Computed values

In experiments on Li2In2GeS6 (Cc), the band gap is 3.45 eV (powder). Within r2SCAN0, monoclinic Li2In2GeS6 (Cc) is found to have a calculated least direct gap of 4.13 eV. Within r2SCAN+rVV10, monoclinic thallium zinc bromide (Tl2ZnBr4) (P21/m) is found to have a calculated least direct gap of 3.77 eV and a calculated band gap with spin-orbit coupling of 3.28 eV. Within r²SCAN, Os2AsP3 (Pm) is found to have a calculated least direct gap of 1.17 eV and a calculated band gap with spin-orbit coupling of 0.71 eV. monoclinic C6H16AuBF4N4 (C2/c) was studied in HSE06, where its calculated least direct gap equals 2.87 eV, its calculated band gap with spin-orbit coupling equals 2.73 eV and its calculated least direct gap with spin-orbit coupling equals 2.73 eV. trigonal BaPoTeO6 (P312) was studied in HSE06, where its calculated least direct gap equals 4.42 eV, its calculated band gap with spin-orbit coupling equals 3.42 eV and its calculated least direct gap with spin-orbit coupling equals 3.44 eV. triclinic MnTaO3F (P-1) was studied in r2SCAN+U, where its calculated least direct gap equals 3.39 eV and its calculated band gap with spin-orbit coupling equals 3.32 eV. monoclinic KGd(SO4)2·H2O (P21/c) was studied in HSE06, where its calculated least direct gap equals 7.45 eV. Within B3LYP, antifluorite Rb2O (Fm-3m) is found to have a calculated least direct gap of 3.42 eV. monoclinic Ba2SrC4N2 (P21/c) was studied in HSE06, where its calculated least direct gap equals 3.18 eV. Within r2SCAN+U, CoSnF6 (R-3) is found to have a calculated least direct gap of 3.36 eV and a calculated band gap with spin-orbit coupling of 3.33 eV. Within HSE06, monoclinic potassium cerium uranium nitride (K2CeUN4) (P2/m) is found to have a calculated least direct gap of 2.83 eV, a calculated band gap with spin-orbit coupling of 2.31 eV and a calculated least direct gap with spin-orbit coupling of 2.55 eV. Within HSE06, CaGeSe2 (P21/m) is found to have a calculated least direct gap of 1.27 eV and a calculated band gap with spin-orbit coupling of 1.25 eV. tetragonal LiRuTeO6 (P42nm) was studied in HSE06, where its calculated least direct gap equals 1.81 eV. Within HSE06, monoclinic sodium lithium titanium fluoride (NaLi2TiF8) (P2/m) is found to have a calculated least direct gap of 4.19 eV. rhombohedral nickel(II) carbonate (NiCO3) (R-3c) was studied in GW (G0W0@r2SCAN), where its calculated least direct gap equals 5.42 eV, its calculated band gap with spin-orbit coupling equals 5.39 eV, its quasiparticle weight at valence top equals 0.71 and its quasiparticle weight at conduction bottom equals 0.69. Within HSE06, Sillén-type BaBiO2Br (Cmcm) is found to have a calculated least direct gap of 4.28 eV, a calculated band gap with spin-orbit coupling of 3.92 eV and a calculated least direct gap with spin-orbit coupling of 3.98 eV. In experiments on ZnIn2S4 (hexagonal, P63mc), the band gap is 2.5 eV (powder, 300 K, UV-Vis diffuse reflectance). cubic indium zinc sulfide (Fd-3m) was studied in r²SCAN, where its calculated least direct gap equals 1.98 eV. Within HSEsol, CdIn3AsSe4 (R3m) is found to have a calculated least direct gap of 1.69 eV, a density of 5.16 g/cm³ and an energy above competing phases of 13 meV/atom. Within LDA, BaTm2CuO5 (Pnma) (remark: 4f levels left out) is found to have a calculated least direct gap of 0.61 eV. Within HSE06, C13H13CuKN2O3S (P-1) is found to have a calculated least direct gap of 3.06 eV. rhombohedral yttrium aluminum rhodium fluoride (Y2AlRh2F15) (R-3c) was studied in HSE06, where its calculated least direct gap equals 3.93 eV. monoclinic Ba2Sr(BO3)2 (C2/c) was studied in r2SCAN0, where its calculated least direct gap equals 7.13 eV, its density equals 4.76 g/cm³ and its energy above competing phases equals 9 meV/atom. Within r2SCAN+U, FeAu3O6 (C2/m) is found to have a calculated least direct gap of 1.15 eV and a calculated band gap with spin-orbit coupling of 1.09 eV. P4Te3Se3 (Cm) was studied in HSE06, where its calculated least direct gap equals 0.82 eV and its calculated band gap with spin-orbit coupling equals 0.64 eV.